Simulation summary

[PET-OMAD-S (machine-learned potential)] ScAg2Al (No. 225): polycrystalline shear modulus in the Voigt-Reuss-Hill approximation = 29.19 GPa, E_VRH = 79.59 GPa, elastic stiffness constant C11 = 112.9 GPa, elastic stiffness constant C12 = 89.22 GPa, elastic stiffness constant C44 = 52.49 GPa, Hill-averaged Poisson ratio = 0.363
[PET-OMAD-S (machine-learned potential)] TiAgIrAl (No. 216): polycrystalline shear modulus in the Voigt-Reuss-Hill approximation = 43.14 GPa, E_VRH = 119.6 GPa, elastic stiffness constant C11 = 198.5 GPa, elastic stiffness constant C12 = 164.7 GPa, elastic stiffness constant C44 = 79.15 GPa, Hill-averaged Poisson ratio = 0.387
[GGA-PBEsol] AlBAs2 (No. 160), -0.8% equibiaxial strain in (0001): polycrystalline shear modulus in the Voigt-Reuss-Hill approximation = 61.12 GPa, E_VRH = 151.0 GPa, elastic stiffness constant C11 = 175.4 GPa, elastic stiffness constant C12 = 46.48 GPa, elastic stiffness constant C13 = 46.07 GPa
[GGA-PBEsol] rhombohedral Al4C3, under an applied pressure of 8 GPa: polycrystalline shear modulus in the Voigt-Reuss-Hill approximation = 121.6 GPa, E_VRH = 302.2 GPa, elastic stiffness constant C11 = 373.8 GPa, elastic stiffness constant C12 = 151.3 GPa, elastic stiffness constant C13 = 72.52 GPa
[GGA-PBEsol] 3C-AlN: polycrystalline shear modulus in the Voigt-Reuss-Hill approximation = 119.7 GPa, E_VRH = 299.8 GPa, elastic stiffness constant C11 = 288.4 GPa, elastic stiffness constant C12 = 158.9 GPa, elastic stiffness constant C44 = 180.4 GPa, highest Γ-point phonon frequency of the simulation cell = 703.7 cm^-1; vs experiment: AlN (P63mc): shear modulus = 131 GPa, Young's modulus = 345 GPa (bulk value)
[GGA-PBE] NaH (No. 225), under an applied pressure of 3 GPa: polycrystalline shear modulus in the Voigt-Reuss-Hill approximation = 24.36 GPa, E_VRH = 59.03 GPa, elastic stiffness constant C11 = 66.94 GPa, elastic stiffness constant C12 = 17.69 GPa, elastic stiffness constant C44 = 24.19 GPa
[MACE-MPA-0 (machine-learned potential)] TiAgCuRu (No. 99): polycrystalline shear modulus in the Voigt-Reuss-Hill approximation = 31.12 GPa, E_VRH = 84.80 GPa, elastic stiffness constant C11 = 147.3 GPa, elastic stiffness constant C12 = 127.2 GPa, elastic stiffness constant C13 = 90.20 GPa, elastic stiffness constant C33 = 94.03 GPa
[PET-OMAD-S (machine-learned potential)] RuSe2 (Pa-3), at 1.5 GPa: polycrystalline shear modulus in the Voigt-Reuss-Hill approximation = 103.5 GPa, E_VRH = 253.4 GPa, elastic stiffness constant C11 = 327.4 GPa, elastic stiffness constant C12 = 65.76 GPa, elastic stiffness constant C44 = 88.43 GPa, Hill-averaged Poisson ratio = 0.224
[GGA-PBEsol] B1 RbCl: polycrystalline shear modulus in the Voigt-Reuss-Hill approximation = 8.39 GPa, E_VRH = 21.53 GPa, elastic stiffness constant C11 = 38.89 GPa, elastic stiffness constant C12 = 5.41 GPa, elastic stiffness constant C44 = 5.08 GPa; vs experiment: shear modulus = 7.64 GPa (rock salt, 300 K, Hill average of single-crystal elastic constants, ultrasonic pulse), Young's modulus = 19.73 GPa (NaCl structure, polycrystal, 298 K, Voigt-Reuss-Hill average of single-crystal constants, from single-crystal elastic constants), C11 = 36.45 GPa (rock salt, single crystal), C12 = 6.15 GPa (NaCl structure, single crystal, 298 K, adiabatic, ultrasonic), C44 = 4.66 GPa (single crystal, 304 K)
[PET-OMAD-S (machine-learned potential)] HfZrSi2O8 (No. 119): polycrystalline shear modulus in the Voigt-Reuss-Hill approximation = 103.6 GPa, E_VRH = 268.3 GPa, highest Γ-point phonon frequency of the simulation cell = 993.3 cm^-1, energy of mixing ΔE_mix (reference states: HfSiO4 and ZrSiO4, both in space group I41/amd) = 0.345 meV/atom, Hill-averaged Poisson ratio = 0.294, v_L (polycrystal) = 7.824 km/s
[MACE-MPA-0 (machine-learned potential)] rock-salt ScS (Fm-3m): polycrystalline shear modulus in the Voigt-Reuss-Hill approximation = 62.18 GPa, E_VRH = 155.8 GPa, elastic stiffness constant C11 = 262.7 GPa, elastic stiffness constant C12 = 26.53 GPa, elastic stiffness constant C44 = 39.27 GPa, Hill-averaged Poisson ratio = 0.253
[PET-OMAD-S (machine-learned potential)] rock-salt SrO (Fm-3m): polycrystalline shear modulus in the Voigt-Reuss-Hill approximation = 55.85 GPa, E_VRH = 138.4 GPa, elastic stiffness constant C11 = 173.5 GPa, elastic stiffness constant C12 = 45.69 GPa, elastic stiffness constant C44 = 51.05 GPa, highest Γ-point phonon frequency of the simulation cell = 293.8 cm^-1; vs experiment: shear modulus = 58.7 GPa, Young's modulus = 146.9 GPa (240 K, Hill average of single-crystal elastic constants), C11 = 173 GPa (NaCl type, single crystal, 298 K), C12 = 42.5 GPa (single crystal, 240 K), C44 = 59 GPa (rock salt, single crystal)
[GGA-PBEsol] Si2GeSn (P-4m2), +1% biaxial strain in the (001) plane: polycrystalline shear modulus in the Voigt-Reuss-Hill approximation = 44.69 GPa, E_VRH = 109.3 GPa, elastic stiffness constant C11 = 128.8 GPa, elastic stiffness constant C12 = 22.39 GPa, elastic stiffness constant C13 = 45.18 GPa, elastic stiffness constant C33 = 107.8 GPa
[GGA-PBEsol] Pb2CdS2Se (No. 164): polycrystalline shear modulus in the Voigt-Reuss-Hill approximation = 25.04 GPa, E_VRH = 66.53 GPa, elastic stiffness constant C11 = 93.34 GPa, elastic stiffness constant C12 = 50.33 GPa, elastic stiffness constant C13 = 50.91 GPa
[PET-OMAD-S (machine-learned potential)] CaCd (No. 166): polycrystalline shear modulus in the Voigt-Reuss-Hill approximation = 19.81 GPa, E_VRH = 50.26 GPa, elastic stiffness constant C11 = 50.43 GPa, elastic stiffness constant C12 = 29.08 GPa, elastic stiffness constant C44 = 29.94 GPa, highest Γ-point phonon frequency of the simulation cell = 172.0 cm^-1
[PET-OMAD-S (machine-learned potential)] wurtzite GaSb (P63mc): polycrystalline shear modulus in the Voigt-Reuss-Hill approximation = 26.39 GPa, E_VRH = 66.85 GPa, elastic stiffness constant C11 = 85.10 GPa, elastic stiffness constant C12 = 34.03 GPa, elastic stiffness constant C13 = 22.76 GPa, elastic stiffness constant C33 = 99.86 GPa; vs experiment: GaSb (phase not stated): shear modulus = 34.2 GPa (isotropic average); GaSb (zincblende, F-43m): Young's modulus = 88 GPa (isotropic polycrystal average)